DFT results

When unstrained BaF2 (Fm-3m) is measured, the band gap is 10.5 eV. At the GW (G₀W₀@r²SCAN) level, cubic BaF2 (biaxially strained by +1.6% in the (110) plane) shows a calculated energy gap of 9.76 eV.

According to HISS+SOC, monoclinic SnWSSe3 (space group Pm, monoclinic) has a calculated energy gap of 0.00 eV.

According to hybrid DFT (HSE06), triclinic Mg2S2Cl3 (space group P-1, triclinic) has a calculated energy gap of 3.28 eV.

At the WC level, orthorhombic TiNiSi (space group Pnma, orthorhombic) (+2% axial strain in the [100] direction) shows a calculated energy gap of 0.00 eV.

According to hybrid DFT (HSE06), Ca3SSe2 (space group Immm) has a calculated energy gap of 3.06 eV.

At the DFT-LDA level, trigonal Cd3ZnSSe3 (space group P3m1, trigonal) shows a calculated energy gap of 0.36 eV.

At the PBEsol+DMFT level, Cr2MoAu12 (space group I4/m) shows a calculated energy gap of 0.00 eV.

At the hybrid DFT (HSE06) level, tetragonal CuO (space group P4_2/mmc, tetragonal) (+1.2% axial strain in the [001] direction) shows a calculated energy gap of 0.00 eV.

As measured, BaTiO3 (P4mm) at ambient pressure has a band gap of 3.05 eV (ceramic, 298 K). According to hybrid DFT (HSE06), rhombohedral BaTiO3 (space group R3m) (at 5 GPa) has a calculated energy gap of 3.52 eV.

According to vdW-DF, monoclinic HgPtCl6 (space group C2/m, monoclinic) (+1.5% axial strain in the [001] direction) has a calculated energy gap of 0.95 eV.

At the HSE06+D3(BJ) level, trigonal Nb2SSe3 (space group P3m1, trigonal) shows a calculated energy gap of 0.00 eV.

According to hybrid DFT (HSE06), Ca5V3O13 (space group P63/m) has a calculated energy gap of 3.43 eV.

At the hybrid DFT (HSE06) level, monoclinic Tl2SrSb4Si4O20 (space group Pc, monoclinic) shows a calculated energy gap of 4.52 eV.

At the mBEEF level, monoclinic CoIrGe2 (space group P2_1, monoclinic) (+1.6% axial strain in the [001] direction) shows a calculated energy gap of 0.00 eV.

According to r²SCAN+rVV10, monoclinic Na2InGa3I6 (space group C2/m, monoclinic) has a calculated energy gap of 1.76 eV.

According to hybrid DFT (HSE06), Ba2La2NiW2O12 (space group R-3m) has a calculated energy gap of 4.09 eV.

At the hybrid DFT (HSE06) level, monoclinic C10H8B2N4F4 (space group C2/m, monoclinic) shows a calculated energy gap of 2.23 eV.

According to DFT (PBEsol), monoclinic Sr2ZnCd3Pb2Si2 (space group C2, monoclinic) has a calculated energy gap of 0.00 eV.

At the DSH level, cubic Tl3SO4F (space group P-43m, cubic) (in the Cs3SO4F lattice) shows a calculated energy gap of 5.10 eV.

According to hybrid DFT (HSE06), Nb9MoO25 (space group C2) has a calculated energy gap of 0.10 eV.

According to r²SCANh, monoclinic NaTiOF3 (space group P2_1/c, monoclinic) has a calculated energy gap of 4.12 eV.

At the HISS level, rhombohedral MgZn2In2O6 (space group R3m, rhombohedral) (biaxially strained by +1% in the (11-20) plane) shows a calculated energy gap of 3.43 eV.

At the DFT (r2SCAN) level, VRh4Cd4Zn (space group Cmmm) shows a calculated energy gap of 0.00 eV.

According to hybrid DFT (HSE06), UHf2S6 (space group C2/m) has a calculated energy gap of 1.67 eV.